{"formula": "Mo2SeS3", "sg": "Cm", "xc": "HSE06", "calculated band gap [eV]": 1.32, "experiment": "Mo2SeS3 (alloy, P63/mmc): optical gap = 1.79 eV (1 layer, photoluminescence)"}
{"formula": "hexagonal OsSc6Te2", "sg": "P-62m", "xc": "r2SCAN", "calculated band gap [eV]": 0.00, "experiment": "band gap = 0 eV (a metal, no gap)"}